Simulation summary

We ran DFT-r2SCAN on Mg2Cd3ZnS6 (P-4m2, #115) and found that its density is 3.803 g cm⁻³, its average nearest-neighbor distance is 2.451 Å, its unit cell dimension a is 4.039 Å, its unit cell dimension c is 17.22 Å and its average distance from the S site to its 4 nearest neighbors is 2.479 Å.

We ran SCAN+rVV10 on RbH2I (Pmmn, #59) and found that its formation enthalpy is -0.9 eV atom⁻¹.

We ran DFT-r2SCAN on IrB3 (P-6m2) and found that its basal-plane ρe-ph at 300 K is 29.09 μΩ-cm, its phonon-limited resistivity along the c axis at 300 K is 8.850 μΩ-cm, its electron-phonon coupling constant λ is 0.888 and its electron mean free path at 300 K is 4.521 nm.

When Pt4AuIn (P2_1/m, #11) is calculated with DFT-HSE06, the calculated band gap Eg is 0.0 eV.

We ran DFT-HSE06 on ReP4 (Pbca) and found that its calculated minimum vertical gap between the valence and conduction bands is 1.49 eV, its calculated band gap in the presence of spin-orbit coupling is 1.39 eV and its calculated direct band gap with SOC is 1.43 eV.

When Cu3AuSn (P213) is calculated with DFT-r2SCAN (remark: elastically unstable), the stiffness coefficient c11 is 119 GPa, the stiffness coefficient c12 is 103 GPa and the stiffness coefficient c44 is -4.3 GPa.

When La23Mg4Ni7 (P6_3mc, #186) is calculated with DFT-r2SCAN, the avg. Bader charge (La) is 0.61 e, the avg. Bader charge (Mg) is -0.62 e and the avg. Bader charge (Ni) is -1.66 e.

We ran DFT-r2SCAN on Zr2Ag3 (P4/nmm, #129) and found that its net magnetization is 0.0 μB/atom.

When the complex formed by scandium substituting for silicon and a vacancy on the silicon sublattice (Sc_Si–V_Si) in 4H-silicon carbide is calculated with DFT-HSE06 (remark: Sc_Si–v_Si(-4) may not be converged; Sc_Si–v_Si can rearrange into a lower defect; v_Si(-4) may not be converged; v_Si can rearrange into a lower defect), the association energy (EF at the CBM, positive = bound) is -0.93 eV.

We ran DFT-HSE06 on Ba4Y2Cu5PdO14 (Pmmm, #47) and found that its calculated band gap Eg is 0.0 eV.

We ran r2SCAN+rVV10 on EuAcCl4 (C2/c) and found that its volume is 28 Å^3/atom.

Experiment gives C4H5NO4S (P-1) a = 6.331, b = 7.472, c = 7.715 Å (150 K, X-ray diffraction, on the paper's own axes). When C4H5NO4S (P-1, #2) (+1% biaxial strain in the (100) plane) is calculated with r2SCAN+D3(BJ), the unit cell dimension a is 6.133 Å, the lattice constant b is 7.462 Å, the unit cell dimension c is 7.696 Å, the density is 1.824 g cm⁻³, the average nearest-neighbor distance is 1.205 Å and the minimum distance from H to its nearest neighbors is 1.050 Å.

We ran r2SCAN+rVV10 shifted to the HSE06 gap on Ag8SiTe6 (Pmn2_1, #31) and found that its refractive index n along [100] at λ = 589 nm is 3.74, its real part of the refractive index for E ∥ b at 589 nm is 3.71 and its refractive index at 589 nm for light polarized along c is 3.83.

We ran DFT-HSE06 on KTlCl4 (I41/a) and found that its optical permittivity ε_opt is 2.91, its refractive index is 1.71, its optical birefringence is 0.013, its sub-gap reflectivity R is 0.068 and its electronic part of the polarisability (αel) is 16.4 Å³ per formula unit.

When K2Se3 (potassium triselenide) (Cmc2_1, #36) is calculated with r2SCAN+rVV10, the formation enthalpy is -1.0 eV atom⁻¹.

When ScMo2Al (F-43m) is calculated with DFT-r2SCAN, the avg. Bader charge (Sc) is 1.41 e, the avg. Bader charge (Mo) is -0.75 e and the avg. Bader charge (Al) is 0.09 e.

We ran r2SCAN with HSE06's shift on amorphous Si61B20Ge19 oxide (remark: a learned potential made the glass) and found that its calculated Tauc optical gap is 6.208 eV and its refractive index at 633 nm is 1.492.

When Sr3SnS4 (Cmmm, #65) is calculated with r2SCAN+rVV10, the density is 3.97 g cm⁻³, the energy above the convex hull of competing phases is 48 meV/atom and the E_coh is 4.65 eV atom⁻¹.

When Y4PTeSe2 (P2/m) is calculated with r2SCAN+rVV10, the occupied Te 5p band centre relative to EF is -4.47 eV, the Se 4p orbital occupancy per atom is 4.6 and the occupied Se 4p band centre relative to EF is -4.90 eV.

When Ba3Pt8Au (R3m, #160) is calculated with DFT-r2SCAN, the L* (CIELAB colour) is 79, the redness (a*) is 0.00, the CIELAB yellow-blue coordinate b* is 5 and the C* (CIELAB color) is 5.

When V4SeS3Te4 (Cm, #8) is calculated with SevenNet-l3i5 (machine-learned potential) (remark: doubtful: it includes the strain energy of another functional's geometry), the formation enthalpy is -0.6 eV atom⁻¹.

When Zn2PtO4 (P4_322, #95) is calculated with DFT-r2SCAN, the avg. Bader charge (Zn) is 1.35 e, the avg. Bader charge (Pt) is 1.59 e and the avg. Bader charge (O) is -1.07 e.

We ran DFT-r2SCAN on walstromite (BaCa2Si3O9) (at 300 K) and found that its a-axis phonon thermal conductivity κph is 2.7 W m-1 K-1, its lattice thermal conductivity along the b axis is 2.3 W m-1 K-1 and its LTC along the c-axis is 2.2 W m-1 K-1.

When a neutral vacancy on the cadmium sublattice (V_Cd) (site 1 of 3) in Cd3ZnTe4 (Pm, #6) (32-atom cell, from the pure elements) is calculated with DFT-r2SCAN, the formation energy E_f is 2.8 eV.

We ran DFT-r2SCAN on a neutral vacancy on the aluminum sublattice (V_Al) (site 1 of 5) in In3Al5N6P2 (P3m1, #156) (64-atom cell) and found that its density of states N(E) averaged over approximately EF ± 0.4 eV is 0.139 states/eV per atom.

When KNa5O2S (Cm, #8) is calculated with DFT-PBEsol, the polycrystalline transverse sound velocity is 2.638 km s⁻¹ and the Debye temperature (elastic) is 315.3 K.

We ran r2SCAN+rVV10 on ZnSnBiSb (R3m, #160) and found that its unscreened plasma energy of the conduction electrons is 1.99 eV, its lowest principal unscreened plasma frequency is 1.91 eV, its lowest-energy plasmon is 13.40 eV, its absorptance averaged over the solar spectrum in the opaque limit is 58 %, its daylight transmittance of a 10 nm film is 32 % and its spectral width of the hyperbolic regime is 0.00 eV.

When MoO3 (molybdenum(VI) oxide) (Pc, #7) is calculated with r2SCAN+rVV10 and r2SCAN, the stiffness coefficient c46 is 7.5 GPa.

When Pd2Ni2GeSi (P4mm, #99) is calculated with DFT-HSE06, the softest optical mode frequency at q = 0 (negative if unstable) is 118.5 cm-1.

When Eu2Mg3H10 (C2/m, #12) is calculated with DFT-r2SCAN, the net magnetization is 0.9 μB/atom.

We ran r2SCAN-L on a (110)-oriented surface of AgCu9 (Pmmm, #47) (6.3 Å film) (remark: doubtful) and found that its WF is 4.7 eV.

When YVO3 (P6_3cm, #185) is calculated with r2SCAN+U (remark: without LO-TO splitting), the ω_max(Γ) is 756 cm-1.